Calculated properties

crystal & space group & case & method & remark & volume [Å³/atom] & experimental value \\
\hline
YAlIrO$_6$ & P$\bar{3}$1c, trigonal & - & r²SCAN & - & 12 & - \\
merenskyite (PdTe$_2$) & - & +3% biaxial strain in the (10-10) plane & LDA & - & 24 & unstrained PdTe2 (P-3m1): volume 23.90 Å³/atom (113 K, diffraction) \\
PtPdSi & Amm2, orthorhombic & +1.5% uniaxial strain along [100] & r²SCAN & - & 14 & - \\
trigonal BaSi2 & P-3m1 & at 2 GPa & LDA & - & 23 & BaSi2 (P-3m1) at ambient pressure: volume 25.20 Å³/atom (diffraction) \\
Pd$_2$Al$_3$ & P6$_3$/mmc, hexagonal & - & HSE & - & 17 & - \\
K5AuSb2 & R-3m & - & r2SCAN+rVV10 & - & 36 & - \\
Ga2AlAs2P & F222 & - & GFN1-xTB (tight binding) & - & 18 & - \\
LiCaMgSiN3 & C2/m & - & HSEsol & - & 11 & - \\
La2Rh4CuBi3 & P-4m2 & - & MACE-MPA-0 (machine-learned potential) & doubtful: it relaxed to a cell whose proportions differ from the given one's by over 8% & 22 & - \\
ordered Sn$_2$HgSe$_{0.5}$STe$_{1.5}$ & Pm, monoclinic & - & HSE & - & 30 & - \\
Rh(CO2)(CO3) & P3 & - & HSE06+D3 & - & 13 & - \\
C$_{14}$H$_{18}$Cl$_2$CrN$_2$ & P$\bar{1}$, triclinic & - & r2SCAN+rVV10 & - & 10 & volume 10.42 Å³/atom (203 K, diffraction) \\
ordered Mg$_{0.4}$Cd$_{0.6}$S$_{0.4}$Te$_{0.6}$ & Imm2, orthorhombic & - & GGA-PBEsol & - & 29 & - \\
AgTe & C2/m, monoclinic & - & r2SCAN+rVV10 & - & 25 & AgTe (Pnma): volume 25.74 Å³/atom (diffraction) \\
ordered PbTe$_{0.5}$Se$_{0.25}$S$_{0.25}$ & P2/m, monoclinic & - & r2SCAN+rVV10 & - & 31 & - \\
ordered Hf$_{0.5}$Zr$_{0.5}$SiSe & P4mm, tetragonal & - & r²SCAN & - & 19 & - \\
ordered SnS$_{0.2}$Se$_{0.4}$Te$_{0.4}$ & R3m, rhombohedral & - & GGA-PBEsol & - & 28 & - \\
YIrH$_3$ & Cmcm, orthorhombic & - & r²SCAN & - & 10 & - \\
rhombohedral Al4C3 & R-3m & -0.5% uniaxial strain along [1-100] & PET-OMat-S (machine-learned potential) & - & 12 & unstrained Al4C3 (R-3m): volume 11.42 Å³/atom (diffraction) \\
SrAl$_3$(BO$_3$)$_4$ & R32, rhombohedral & - & r²SCAN & - & 9 & - \\
ordered Cd$_{0.5}$Hg$_{0.5}$S & P$\bar{4}$m2, tetragonal & - & Stillinger-Weber (force field) & - & 25 & - \\
ordered In$_{0.25}$Al$_{0.75}$P$_{0.25}$Sb$_{0.75}$ & Pmm2, orthorhombic & - & MACE-MPA-0 (machine-learned potential) & - & 28 & - \\
In6AlP7 & R3m & - & GGA-PBEsol & - & 25 & - \\
CaPdAu4 & F-43m & - & LDA & - & 19 & - \\